First-principles data

[r2SCAN] Yb3Pt2Ga9 in Immm: resistivity times mean free path along worst axis = 28.1 ×10⁻¹⁶ Ω m²
[optB88-vdW] PdSe6Ta2 in #12, As_{Se} defect (site 3 of 3), sublattice concentration 1/30: density of states within about 0.4 eV of the Fermi level = 0.229 states/eV per atom
[r2SCAN with spin–orbit coupling] Cu2HgSiSe2S2 in Fmm2 (remark: The undoped crystal's own electrons and holes change the coefficient by 10 μV/K or more up to 10¹⁸ per cm³ at 600 K and up to 10¹⁹ at 900 K, and the second set's often at heavier doping and lower temperature too. Those values, of which some even have their sign reversed, hang on the gap, and on giving electrons and holes the same relaxation time. r2SCAN usually makes a gap too narrow. HSE06 gives these bands a gap of 1.30 eV): undoped Seebeck coefficient (300 K) = -621 μV/K, undoped Seebeck coefficient (600 K) = -301 μV/K, undoped Seebeck coefficient (900 K) = -218 μV/K
[r2SCAN with spin–orbit coupling] ordered InSe0.5S0.5 in #160 (remark: The undoped crystal's own electrons and holes change the coefficient by 10 μV/K or more up to 10¹⁸ per cm³ at 300 K, up to 10¹⁹ at 600 K and up to 10²⁰ at 900 K, and the second set's often at heavier doping and lower temperature too. Those values, of which some even have their sign reversed, hang on the gap, and on giving electrons and holes the same relaxation time. r2SCAN usually makes a gap too narrow. HSE06 gives these bands a gap of 0.49 eV): undoped conductivity over relaxation time (a, 300 K) = 0.013 ×10¹⁸ per Ω m s, undoped conductivity over relaxation time (a, 600 K) = 0.52 ×10¹⁸ per Ω m s, undoped conductivity over relaxation time (a, 900 K) = 2.4 ×10¹⁸ per Ω m s, undoped conductivity over relaxation time (c, 300 K) = 0.034 ×10¹⁸ per Ω m s, undoped conductivity over relaxation time (c, 600 K) = 1.2 ×10¹⁸ per Ω m s, undoped conductivity over relaxation time (c, 900 K) = 4.9 ×10¹⁸ per Ω m s
[r2SCAN] AgIrSr3 in #12: resistivity times mean free path along worst axis = 51.2 ×10⁻¹⁶ Ω m², spin polarisation of current = -10 %
[r2SCAN] SrGa2H2 in P-3m1: interband ε2 (0.5 eV) = 3.0, interband ε2 (0.75 eV) = 0.51, interband ε2 (1 eV) = 3.8, interband ε2 (1.25 eV) = 7.0, interband ε2 (1.5 eV) = 13, interband ε2 (2 eV) = 12
[r2SCAN] MoO4Sr in #14: field gradient Vzz (Sr) = 7.17 ×10²¹ V/m², field gradient's asymmetry (Sr) = 0.23, quadrupole coupling size (Sr) = 52.9 MHz, highest NQR line (Sr) = 8.78 MHz, field gradient Vzz (Mo) = -7.34 ×10²¹ V/m², field gradient's asymmetry (Mo) = 0.90; vs lab value: MoO4Sr (I41/a): quadrupole coupling = 22.8 MHz (for Sr, for ⁸⁷Sr, by nuclear magnetic resonance, on a powder)
[r2SCAN] AuCa2Ga3Pd4 in #115: width of hyperbolic range = 0.00 eV, mean interband ε2 from 800 to 2500 nm = 42
[r2SCAN with HSE06's shift] non-crystalline Se0.41S0.27Ge0.25Sn0.07 (remark: a learned potential made the glass; this method failed a lab check: Tauc gap, between like materials): computed Tauc gap = 1.615 eV
[r2SCAN] In2Mg4N in #141, (101) facet, Mg termination above MgN, Mg and In: surface energy = 0.87 J/m²
[HSE06+D3(BJ)] Hf3Se4Te2 in #12: computed smallest direct gap = 0.651 eV
[r2SCAN] O12Sc6Te in #148, at a temperature of 600 K: cubic forces at classical thermal displacements percent of harmonic = 19, four phonon percent of heat carrying phonons scattering = 18, tunnelling percent of conductivity = 26
[r2SCAN] Al2MgN4Si in #31, temperature: 300, grain: 20: lattice thermal conductivity in its best direction at 300 K by the Boltzmann equation in r2SCAN = 105.72 W/(m K), mean lattice thermal conductivity with one isotope of each element at 300 K by the Boltzmann equation in r2SCAN = 106.61 W/(m K), share of the heat-carrying phonons' scattering that is by four-phonon collisions at 300 K by the Boltzmann equation in r2SCAN = 1.9 %, free path beyond which half of the heat is carried at 300 K by the Boltzmann equation in r2SCAN = 262.1 nm, lattice thermal conductivity along a at 300 K by the Boltzmann equation in r2SCAN = 102.48 W/(m K), lattice thermal conductivity along b at 300 K by the Boltzmann equation in r2SCAN = 98.46 W/(m K)
[DD-r2SCANH] chalcopyrite As2MgSi, under biaxial strain of -0.8% in the (100) plane: computed smallest direct gap = 1.908 eV; vs lab value: unstrained As2MgSi (I-42d): band gap = 1.83 eV
[HSE06] GeO2 in P21/c: volume = 9.1 Å³ per atom; vs lab value: GeO2 (P42/mnm): volume = 9.20 Å³/atom (diffraction)
[r2SCAN] Na5Al3F14 in P4/mnc, (100) surface, ending in half a plane of F over 2 Na, from the bulk band edges: surface electron affinity = -0.02 eV
[r2SCAN with HSE06 band edges] O3SrTi in #74, Ni_{Ti} defect, in the growth limit that most favours this defect (remark: further charges may be stable; By its imaginary polar vibration the perfect crystal would distort at 0 K, and these numbers are for the undistorted form): formation energy with Fermi level at valence band top (charge 0) = 0.68 eV, formation energy with Fermi level at valence band top (charge -1) = 2.16 eV, formation energy with Fermi level at valence band top (charge -2) = 3.54 eV
[r2SCAN, against HSE06's band edges] Be3S2Se in #31, H_{i} defect: defect's donor level, below the conduction-band bottom = 1.77 eV, defect's acceptor level, above the valence-band top = 1.37 eV, defect's deepest level, from the nearer band edge = 1.37 eV, formation energy of interstitial H⁺ at the valence-band top = 1.39 eV
[HSE06] HfI2O in #71: computed least direct gap = 2.31 eV, computed band gap with spin-orbit coupling = 2.08 eV
[r2SCAN with spin–orbit coupling] CaCuScSeTe2 in #63 (remark: The undoped crystal's own electrons and holes change the coefficient by 10 μV/K or more up to 10¹⁸ per cm³ at 600 K and up to 10¹⁹ at 900 K, and the second set's often at heavier doping and lower temperature too. Those values hang on the gap, and on giving electrons and holes the same relaxation time. r2SCAN usually makes a gap too narrow. HSE06 gives these bands a gap of 0.84 eV): undoped conductivity over relaxation time (300 K) = 0.00030 ×10¹⁸ per Ω m s, undoped conductivity over relaxation time (600 K) = 0.052 ×10¹⁸ per Ω m s, undoped conductivity over relaxation time (900 K) = 0.39 ×10¹⁸ per Ω m s
[r2SCAN] Al9NiSr in #194 (remark: metallic, and in good metals electrons carry most of the heat): bulk over shear modulus = 1.71, longitudinal sound speed = 6.51 km/s, transverse sound speed = 3.73 km/s, mean sound speed = 4.15 km/s, Debye temperature = 471 K, minimum lattice thermal conductivity = 1.1 W/(m K)
[r2SCAN] Ba2Pd2Sn in #43: colour CIELAB (L*) = 76, colour CIELAB (a*) = 3, colour CIELAB (b*) = 9, colour CIELAB (C*) = 9
[r2SCAN+rVV10 with HSE06 band edges] P-43m Cu3VSe4(100) on C2/m Al2O3(100): valence offset (film less substrate) = 3.14 eV, conduction offset (film less substrate) = -1.80 eV
[r2SCAN] La2Pd9Au in P4/mmm: shear modulus = 39.7 GPa, Young's modulus = 108 GPa, Poisson ratio = 0.36, density = 11.3 g/cm³, hydrostatic bulk modulus = 130 GPa, universal anisotropy index = 0.38